1. As1 In1: r2SCAN+rVV10 G-modulus 29 GPa, E-modulus 74 GPa [experiment: shear modulus 29.5 GPa (isotropic average of measured elastic constants), Young's modulus 74 GPa]
2. Bi1 Sb1 Sc2 (space group P4/mmm): DFT (PBEsol) S-wave velocity of the polycrystalline material 2.232 km s⁻¹, elastic Debye temperature θ_D 252.1 K
3. As2 Cd1 Mg2 (space group P-3m1): hybrid DFT (HSE06) computed smallest direct band-gap energy E_g,dir 1.02 eV, density 4.69 g/cm3
4. D022 TiAl3 (space group I4/mmm), at a pressure of 3 GPa: PET-OMAD-S (machine-learned potential) Hill shear modulus 89.90 GPa, Young's modulus E in the Hill approximation 213.6 GPa, elastic stiffness coefficient c11 203.8 GPa, elastic stiffness coefficient c12 92.14 GPa, elastic stiffness coefficient c13 53.14 GPa, elastic stiffness coefficient c33 222.5 GPa [experiment: TiAl3 (tI8, I4/mmm) at ambient pressure: shear modulus 93 GPa (polycrystal, average of single-crystal constants); TiAl3 (tetragonal, I4/mmm) at ambient pressure: C11 217.7 GPa (single crystal), C12 57.7 GPa (single crystal), C13 45.5 GPa (single crystal), C33 217.5 GPa (single crystal); TiAl3 (I4/mmm) at ambient pressure: Young's modulus 215 GPa]
5. GaInAs2 (space group P3m1): PET-OMAD-S (machine-learned potential) minimum optical phonon frequency ω_min at the Γ point (imaginary modes negative) 35.12 1/cm
6. Ta3CN (space group P63mc): DFT (r2SCAN) density 15.18 g/cm3, energy relative to competing phases 115 meV per atom, cohesion energy 8.10 eV/atom, electronic density of states at the Fermi level N(E_F) 0.14 per eV per atom
7. In1 Na1 Se2 (space group R-3m), -2.4% equibiaxial strain in (0001): DFT (PBEsol) compression modulus 49 GPa
8. Cd1 In1 (space group P4/mmm): PBEsol, at 300 K with vibrations PBEsol volume at room temperature including vibrational effects 24.05 A^3/atom
9. Cl1 F2 Mo1 (space group P42/mnm): r2SCAN+U volume per atom 16.9 A^3/atom
10. K1 Mo2 Se4 (space group Pmm2): DFT (r2SCAN) total magnetic moment per atom 0.00 μB per atom
11. Br4 Cs1 Fe1 (space group P-1): r2SCAN+rVV10 maximum local magnetic moment 3.76 μ_B, J_s 0.00 T, energy of the lowest non-ferromagnetic order relative to the ferromagnetic state -11 meV per magnetic atom
12. hexagonal La2O2S (space group P-3m1), +4.5% equibiaxial strain in (0001): DFT (r2SCAN) E(ε) − E(0) 38.98 meV per atom, mean in-plane stress σ_∥ (positive = tensile) 6.514 GPa
13. TiZn (space group P4/mmm): DFT (r2SCAN) maximum local magnetic moment 0.76 μ_B, J_s 0.00 T, absolute value of the spin polarization at E_F 0.0 %, energy of the lowest non-ferromagnetic order relative to the ferromagnetic state -5.7 meV per magnetic atom
14. F3 La1 (space group P63/m): DFT (r2SCAN) formation energy from the elements -4.46 eV/atom [experiment: F3 La1 (P-3c1): formation enthalpy -405 kcal/mol (298 K)]
15. antifluorite K2S: DFT (PBEsol) minimum optical phonon frequency ω_min at the Γ point (imaginary modes negative) 128.5 1/cm, average κ_L at room temperature 3.867 W/(m·K), mean κ_lat of the monoisotopic crystal at room temperature 3.894 W/(m·K)
16. B2 Rh3 Sc1 (space group P6/mmm): r2SCAN+rVV10 spin polarization of the current (negative for minority spin) 0.0 %, rms Fermi velocity 4.62 10⁵ m/s, ħω_p (minimum over directions) 3.51 eV, electron mean free path–resistivity product λρ_0 16.7 10⁻¹⁶ Ω m², ρ_0λ along the optimal transport axis 10.6 10⁻¹⁶ Ω m², resistivity times electron mean free path along the axis where the product is largest 23.2 10⁻¹⁶ Ω m²
17. Ag1 Ru3 (space group P4/mmm): PET-OMAD-S (machine-learned potential) compression modulus 237 GPa
18. SnGeO4 (space group F-43m): DFT (PBE) static relative permittivity 6.4
19. NiAs-type IrSn (space group P63/mmc), -1.6% biaxial strain in the (0001) plane: DFT (PBE) volume per atom 19.5 A^3/atom [experiment: unstrained IrSn (P63/mmc): volume 19.05 Å³/atom (diffraction)]
20. Ba1 Bi1 Hf1 K1 O6 (space group F-43m), at a pressure of 12 GPa: hybrid DFT (HSE06) computed smallest valence-to-conduction band gap at the same k-point 3.450 eV
21. B2 Sr1 (space group P6/mmm): RPBE formation energy from the elements 0.22 eV/atom
22. CuI, doped with 10^16 cm⁻³ Zn, grown at 225 °C with anion share 0.7: VASP (PBEsol with hybrid band edges) log₁₀ of the valence-band hole concentration in cm⁻³ 18.65, acceptor ionization energy E_A 0.150 eV
23. As2 La1 Li2 (space group I4/mmm): DFT (PBE) computed electronic band gap 0.00 eV
24. Ca1 Hg2 Na1 (space group Fm-3m): DFT (r2SCAN) density 7.57 g/cm3, energy relative to competing phases 35 meV per atom, cohesion energy 1.42 eV/atom, electronic density of states at the Fermi level N(E_F) 0.67 per eV per atom
25. Bi2Te2Se (space group P-3m1): r2SCAN+D4 formation energy from the elements -0.31 eV/atom [experiment: Bi2Te2Se (R-3m): formation enthalpy -102 kJ/mol, or -0.211 eV per atom (at 298 K, by electromotive force measurements)]
26. beta-LiAl (space group Fd-3m), [110] axis strained uniaxially by +2%: DFT (LDA) density of states N(E) averaged over approximately E_F ± 0.2 eV 0.168 states/eV per atom, Fermi velocity averaged over the Fermi surface 5.712 10⁵ m/s, E(ε) − E(0) 1.677 meV per atom, uniaxial stress (+ tensile, − compressive) 1.792 GPa
27. Cd6 S1 Se5 (space group R3), neutral selenium vacancy (site 2 of 3), supercell of 24 atoms: DFT (r2SCAN) average outward displacement of the defect's nearest neighbors -0.316 Å, maximum host-atom displacement Δr_max 0.753 Å
28. BeGeP2 (space group Pna21): hybrid DFT (HSE06) computed electronic band gap 1.46 eV
29. ordered Sc0.5In0.5N (space group P-4m2), under biaxial strain of +1% in the (001) plane, other dimensions fixed: rSCAN electron band mass 0.27 m0
30. B1 Re2 W1 (space group Pnma): DFT (PBE) volume per atom 12.8 A^3/atom
31. C1 N2 Ti2 V1 (space group I4/mmm): DFT (PBEsol) minimum optical phonon frequency ω_min at the Γ point (imaginary modes negative) 228.9 1/cm, basal-plane ρ_e-ph at room temperature 18.90 μΩ·cm, phonon-limited electrical resistivity ρ_c at room temperature 63.60 μΩ·cm, total EPC strength λ 0.632, electron MFP at room temperature 3.721 nm
32. Ge2 La1 Ru2 (space group I4/mmm): DFT (r2SCAN) density 8.58 g/cm3, energy relative to competing phases -133 meV per atom, cohesion energy 5.59 eV/atom, electronic density of states at the Fermi level N(E_F) 0.38 per eV per atom